Q: What does HSE06 + spin-orbit coupling give for electrons in Bi4Ge3O12 in I-43d?
A: The highest power factor over relaxation time (300 K) is 10 ×10¹⁰ W/(m K² s), the highest power factor over relaxation time (600 K) is 12 ×10¹⁰ W/(m K² s) and the highest power factor over relaxation time (900 K) is 13 ×10¹⁰ W/(m K² s).

Task: estimate the r2SCAN+rVV10 with HSE06 band edges result for the AgGaTe2(101)/CdSnAs2(101) interface, fit 2 (remark: this method missed its lab check).
Answer: valence offset (film less substrate) -0.33 eV and conduction offset (film less substrate) 0.53 eV

Task: estimate the r2SCAN result for Pd8Pt2Ga in C2/m.
Answer: electrons per atom (filled shells, Ga 4p) 2.0 and band centre from the Fermi level (filled shells, Ga 4p) -3.89 eV

Q: What does HSE06 give for RaAu2O4 in I41/a?
A: The calculated least direct gap is 3.07 eV, the calculated band gap with spin-orbit coupling is 2.98 eV and the calculated least direct gap with spin-orbit coupling is 2.98 eV.

Task: estimate the PBEsol result for Mg2ZnO3 in P21/m.
Answer: volume 9.5 Å³ per atom

Task: estimate the r2SCAN result for LaAu4Al8Ge in I4/mmm.
Answer: volume 18.9 Å³ per atom

Q: What does r2SCAN give for ThGe2 in Cmmm?
A: The interband ε2 (3 eV) is 17 and the interband ε2 (5 eV) is 10.

Task: estimate the r2SCAN result for MgIrCu in Imma.
Answer: interband ε2 (0.5 eV) 63, interband ε2 (0.75 eV) 41, interband ε2 (1 eV) 34, interband ε2 (1.25 eV) 26, interband ε2 (1.5 eV) 21 and interband ε2 (2 eV) 17

Task: estimate the r2SCAN result for CuHgF4 in I4/mcm.
Answer: energy above hull 0.0 meV/atom, cohesive energy 3.04 eV/atom, density 7.32 g/cm³ and formation energy with spin-orbit coupling -1.718 eV/atom

Task: estimate the LAK result for GdVO4 in I41/amd.
Answer: volume 14.1 Å³ per atom
In the lab, it shows a volume of 13.63 Å³/atom (diffraction).

Task: estimate the MS0 result for Mn replacing Y in Y3ScO6 in R-3, rhombohedral (Mn doping level: 8.33%).
Answer: net spin moment of the cell 4 μB and largest spin moment on one atom 3.701 μB

Q: What does r2SCAN+rVV10 give for Ga2AsP(001) [zincblende (100)]/ZnP2(001)?
A: The work of separation is 0.63 J/m², the shortest distance across is 2.28 Å and the interface dipole is 0.14 eV.

Q: What does r2SCAN give for Y2NiPt4Ga3 in P-4m2?
A: The resistivity times mean free path along worst axis is 24.2 ×10⁻¹⁶ Ω m².

Q: What does PBEsol+DMFT give for T′-La2CuO4 in I4/mmm (+1.6% biaxial strain in the (100) plane, other dimensions held)?
A: The largest lasting moment of a d shell in the paramagnet is 0.128 μB, the largest instantaneous moment of a d shell is 0.703 μB and the mass enhancement of the quasiparticles is 1.328.

Task: estimate the r2SCAN+D4 result for SrCa2TeO6 in R-3.
Answer: hole mass (harmonic mean over directions) 2.716 m_e

Q: What does r2SCAN give for YScIr2 in Cmmm?
A: The states at the Fermi level per eV per atom of its element (Y 4d) is 0.11, the states at the Fermi level per eV per atom of its element (Sc 3d) is 0.13 and the states at the Fermi level per eV per atom of its element (Ir 5d) is 0.38.

Task: estimate the r2SCAN+U result for Ni2InGeO6 in P1.
Answer: gap slope with pressure 1.3 meV/GPa, calculated gap slope with log volume -0.27 eV, calculated least direct gap slope with log volume -0.58 eV, log moment slope with log volume 0.57 and hydrostatic bulk modulus 199 GPa

Q: What does r2SCAN+rVV10 give for SrLaAuTe2S in Cmcm?
A: The energy above hull is 98 meV/atom, the cohesive energy is 4.58 eV/atom, the density is 6.82 g/cm³ and the formation energy with spin-orbit coupling is -1.566 eV/atom.

Task: estimate the r2SCAN+rVV10 and r2SCAN result for In2AlAsSe3 in Cm.
Answer: electron Frohlich coupling 0.442, electron polaron binding 9.9 meV, electron polaron mass 0.15 m_e, hole Frohlich coupling 1.24, hole polaron binding 29 meV and hole polaron mass 1.3 m_e

Q: What does r2SCAN give for NiAgSn2(10-10) surface in P-3m1 (no spin)?
A: The work function is 4.38 eV.

Q: What does r2SCAN give for C40 TaSi2 in P6422 (+1.5% biaxial strain in the (0001) plane)?
A: The density of states within about 0.2 eV of the Fermi level is 0.316 states/eV per atom, the energy relative to the unstrained cell is 8.375 meV/atom and the mean in-plane stress, positive in tension is 6.048 GPa.

Task: estimate the r2SCAN result for Y8Pt3Se4S in R-3m.
Answer: unscreened plasma energy of free electrons 2.46 eV, least unscreened plasma energy over polarisations 2.28 eV, lowest plasmon 12.21 eV, sunlight absorbed by an opaque piece 59 %, daylight through a 10 nm film 64 % and width of hyperbolic range 0.00 eV

Task: estimate the r2SCAN result for Ba3Pt2Sn4 in C2/m.
Answer: states at the Fermi level per eV per atom of its element (Ba 5d) 0.54, states at the Fermi level per eV per atom of its element (Pt 5d) 0.30, states at the Fermi level per eV per atom of its element (Sn 5s) 0.048 and states at the Fermi level per eV per atom of its element (Sn 5p) 0.56

Task: estimate the PBEsol result for K3SiBr7 in P4/mbm.
Answer: mean electron mass 0.84 electron masses

Q: What does r2SCAN+rVV10 give for La6PdTe2 in P-62m?
A: The net moment is 0.03 μB per atom.

Q: What does r2SCAN with HSE06 band edges give for a chlorine-for-oxygen substitution (Cl(O)) in Bi12SnO20 in I23 (site 8c at 0.19 0.19 0.19, in the growth that favours it most)?
A: The formation energy with Fermi level at valence band top (charge +1) is -0.81 eV and the formation energy with Fermi level at valence band top (charge -1) is 5.32 eV.

Q: What does HSE06 give for Sc on Si's site next to interstitial H in 4H-SiC in P63mc?
A: The metastable transition level above valence band (-1/-2) is 1.52 eV and the metastable transition level below conduction band (-1/-2) is 1.62 eV.

Q: What does r2SCAN+U give for NiInO3 in Ibca?
A: The net moment is 0.20 μB per atom.

Task: estimate the r2SCAN+U result for AcZnPuO6 in P312.
Answer: mean Bader basin volume (Zn) 8.9 Å³, mean Bader basin volume (Ac) 22.9 Å³, mean Bader basin volume (Pu) 12.9 Å³ and mean Bader basin volume (O) 15.2 Å³

Q: What does r2SCAN+U give for PuTa2O7 in C2/m?
A: The electrons per atom (filled shells, O 2p) is 4.8 and the band centre from the valence band top (filled shells, O 2p) is -2.67 eV.

Task: estimate the r2SCAN+rVV10 result for Na2Se(110)/hexagonal CdS(11-20), fit 3.
Answer: work of separation 0.435 J/m², shortest distance across 2.64 Å and interface dipole -0.941 eV

Task: estimate the r2SCAN result for CuZn2AlSe4 in I-42m (remark: without LO-TO splitting).
Answer: top optical phonon 350 cm⁻¹